Computed values

r2SCAN with HSE06 band edges predicts that Ni<sub>Sn</sub> in Cu<sub>2</sub>CdSnSe<sub>3</sub>S in Cm (in the growth that favours it most) has a formation energy with Fermi level in mid gap of 1.10 eV.
HSE06 hybrid DFT predicts that lithium chromium protactinium oxide (Li<sub>4</sub>CrPaO<sub>6</sub>) in C2 has a computed least direct gap of 4.71 eV and a computed band gap with spin-orbit coupling of 4.60 eV.
PET-OMat-S (machine-learned potential) predicts that intermetallic BaMgZnGa<sub>2</sub> in F222 has a formation energy of -0.33 eV per atom.
r2SCAN meta-GGA gives strontium magnesium niobium oxide (Sr<sub>2</sub>MgNbO<sub>6</sub>) in Fm-3m a computed band gap of 0.00 eV.
r2SCAN meta-GGA predicts that intermetallic SrAu<sub>2</sub>Al<sub>2</sub> in P4/nmm has a unscreened plasma energy of free electrons of 4.98 eV, a least unscreened plasma energy over polarisations of 3.35 eV, a lowest plasmon of 8.48 eV, a plasmonic quality −ε1/ε2 at 633 nm of 0.73, a sunlight absorbed by an opaque piece of 29 % and a daylight through a 10 nm film of 29 %.
r2SCAN+U gives YbMnF7 in P21 a magnetic moment of 0.22 μB per atom.
r2SCAN+rVV10 with HSE06 band edges predicts that Zr<sub>Y</sub> in YPSe<sub>3</sub>S in P-1 (in the growth that favours it most) has a formation energy with Fermi level at valence band top (charge +1) of -0.45 eV and a formation energy with Fermi level at valence band top (charge -1) of 2.92 eV.
r2SCAN meta-GGA gives cesium copper fluoride (Cs<sub>2</sub>CuF<sub>4</sub>) in Cmce (at 300 K) a lattice thermal conductivity within one 100 nm grain (a) of 0.73 W/(m K), a lattice thermal conductivity within one 100 nm grain (b) of 1.2 W/(m K) and a lattice thermal conductivity within one 100 nm grain (c) of 1.2 W/(m K).
r2SCAN meta-GGA gives YScO<sub>2</sub>S in P4mm (at 300 K) a median free path (heat carriers) of 53 nm, a median speed (heat carriers) of 3.4 km/s and a median lifetime (heat carriers) of 14 ps.
r2SCAN+rVV10 predicts that La2RhSe in Cmcm has a states at the Fermi level of 0.77 per eV per atom.
r2SCAN meta-GGA gives Y<sub>3</sub>SeS<sub>2</sub> in P-3m1 an elastic constant (C11) of 150 GPa, an elastic constant (C12) of 51.3 GPa, an elastic constant (C13) of 78.6 GPa, an elastic constant (C33) of 125 GPa, an elastic constant (C44) of 73.8 GPa and an elastic constant (C14) of 36.3 GPa.
r2SCAN+U gives SrCeInCl6 in P-31c a magnetisation of 0.037 T.
r2SCAN meta-GGA predicts that the (100) surface plane of iron nickel arsenide (Fe<sub>2</sub>NiAs) in I4/mmm (7.0 Å film) has a mean distance to the nearest neighbour of 2.451 Å, a distance between the film's outermost nuclei of 5.356 Å and a shortest distance between two atoms of 2.397 Å.
r2SCAN0 gives Bi<sub>2</sub>OS<sub>2</sub> in Ibam a computed band gap of 2.91 eV. Measurements on Bi2OS2 (tetragonal layered, CeOBiS2 type, P4/nmm) find a band gap of 0.99 eV (powder, diffuse reflectance).
HSE06 hybrid DFT predicts that Cu<sub>Zn</sub> in zinc monoxide (ZnO) has a transition level above valence band (+1/0) of 0.19 eV and a transition level below conduction band (+1/0) of 2.34 eV.
r2SCAN meta-GGA predicts that CeCuSi in P63/mmc has a plasma frequency of 1.80 eV, a rms Fermi velocity of 2.35 ×10⁵ m/s, a resistivity times mean free path of 46.0 ×10⁻¹⁶ Ω m², a lowest plasma frequency of 0.86 eV, a highest plasma frequency of 2.12 eV and a resistivity times mean free path along best axis of 35.0 ×10⁻¹⁶ Ω m².